Compound, Space group, System, experiment, Theory, Result
tetragonal UAsTe, "I4/mmm, No. 139", -, "ordered moment 1.59 μB (for U, at liquid helium temperature, by neutron diffraction)", LDA (VWN), density of states within about 0.2 eV of the Fermi level 2.507 states/eV per atom; spin polarisation near the Fermi level 82.36 %; largest spin moment on one atom 1.797 μB
trigonal Ti3WC2As2, "P3m1, No. 156", -, -, HSE06 hybrid DFT, density of states within about 0.2 eV of the Fermi level 0.172 states/eV per atom
trigonal Ti3CoPt2Si3, "P3m1, No. 156", "+2% (0001) biaxial strain, out-of-plane dimension fixed", -, OFR2, density of states within about 0.2 eV of the Fermi level 0.581 states/eV per atom
monoclinic Nb5Hf, "C2/m, No. 12", -1.5% axial strain in the [100] direction, -, HSE12s+SOC, "density of states within about 0.2 eV of the Fermi level 1.143 states/eV per atom; energy relative to the unstrained cell 1.414 meV/atom; uniaxial stress, positive in tension -1.982 GPa"